Computed values

LiSrInF<sub>6</sub> in P312, no. 149 by DFT-r2SCAN -> field gradient Vzz (F) 6.66 ×10²¹ V/m², field gradient's asymmetry (F) 0.35
Ta<sub>2</sub>Cr<sub>2</sub>CoNi in Amm2, no. 38 by DFT-r2SCAN -> magnetisation 0.29 T, spin polarisation at Fermi level -18 %
bcc Mo (110) covered by cubic HoTl (110) by r2SCAN+rVV10 -> work of separation 3.30 J/m², shortest distance across 2.90 Å, contact potential -0.821 eV
monoclinic MnPS<sub>3</sub> (001) deposited on 6H SiC (0001)B by r2SCAN+rVV10 with HSE06 band edges -> valence offset (film less substrate) -1.65 eV, conduction offset (film less substrate) -1.58 eV
Rb<sub>2</sub>MgZn<sub>3</sub>F<sub>12</sub> in R-3m, no. 166 by DFT-r2SCAN -> field gradient Vzz (Rb) 0.04 ×10²¹ V/m², field gradient's asymmetry (Rb) 0.00, quadrupole coupling size (Rb) 0.136 MHz, highest NQR line (Rb) 0.068 MHz, field gradient Vzz (Mg) 0.61 ×10²¹ V/m², field gradient's asymmetry (Mg) 0.00
Si<sub>3</sub>B<sub>10</sub>C in Cm, no. 8, (22-1)-oriented surface by DFT-r2SCAN (remark: may be polar) -> surface energy 2.66 J/m²
Tc3Se4I in P21/c, I vacancy by r2SCAN+rVV10 with HSE06 band edges -> zero phonon line (electron capture at charge +1) 0.75 eV, relaxation energy (electron capture at charge +1) 0.02 eV, emission peak if radiative (electron capture at charge +1) 0.73 eV, emission width at 300 K (electron capture at charge +1) 0.08 eV
Na<sub>2</sub>MnGe<sub>2</sub>Se<sub>6</sub> in I4/mcm, no. 140 by r2SCAN+rVV10 -> volume 25.9 Å³ per atom [experimental value: volume = 26.19 Å³/atom (153 K, diffraction)]
CaNbSe<sub>3</sub> in R-3, no. 148 by DFT-r2SCAN -> strongest hopping in the frontier d bands 0.210 eV, spread of the frontier d orbitals' levels 0.08 eV, width W of the frontier d bands 1.21 eV, dimensions in which the strong hoppings join the ions 2
Ba3Ti2Se6 in I4/mmm, on the lattice of Ba3Ti2S6 by DFT-PBEsol -> lowest optical phonon at the zone centre (negative if imaginary) 39.35 cm⁻¹
CaGa<sub>3</sub>(BO<sub>3</sub>)<sub>4</sub> in R32, no. 155 by DFT-r2SCAN -> quadrupole coupling size (Ga) 11.3 MHz, highest NQR line (Ga) 5.88 MHz
rocksalt HfC by r2SCAN+rVV10 -> volume 12.4 Å³ per atom
Y<sub>2</sub>Rh<sub>6</sub>B in Fm-3m, no. 225 by DFT-r2SCAN -> plasma frequency 5.26 eV, rms Fermi velocity 4.98 ×10⁵ m/s, resistivity times mean free path 9.25 ×10⁻¹⁶ Ω m²
Ba3V4(PO4)6 in P21 by r2SCAN+U shifted to the HSE06 gap -> refractive index at 589 nm (at 15° from c) 1.75, refractive index at 589 nm (along b) 1.76, refractive index at 589 nm (at 15° from a) 1.78
ZrCu<sub>4</sub>Ge<sub>2</sub> in P4<sub>2</sub>/mnm, no. 136 by DFT-r2SCAN -> mean interband ε2 from 800 to 2500 nm 35
chalcopyrite ZnGeAs2 in I-42d by DFT-HSE06 -> lowest optical phonon at the zone centre (negative if imaginary) 74.06 cm⁻¹